Formula; Symmetry; Method; Remark; Magnetic moment [μB per atom]; experimental value
Be2S4Si; I-42m; DFT-r2SCAN; -; 0.00; -
Ir11Nb3Ni4Ti2; P4/mmm; DFT-r2SCAN; -; 0.08; -
ThP7; P212121; DFT-r2SCAN; -; 0.00; -
BaNa4P2; R-3m; r2SCAN+rVV10; -; 0.00; -
LiOTl; P3m1; rev-vdW-DF2; -; 0.00; -
NdZnPO; R-3m; DFT-PBE; 4f moments left out; 0.00; saturation moment per atom = 0.42 μB (trigonal rhombohedral bilayer triangular lattice, single crystal, in a saturating field, magnetization)
AlKS2; I4/mcm; DFT-r2SCAN; -; 0.00; -
La6Ni4O13; Amm2; r2SCAN+U; -; 0.00; -
PtBeSi3; R3m; DFT-r2SCAN; -; 0.00; -
Te4O9; R-3; r2SCAN+rVV10; -; 0.00; -
IO6Sb; P312; r2SCAN+rVV10; -; 0.00; -
AgF6Ti; P-1; DFT-PBE; -; 0.00; -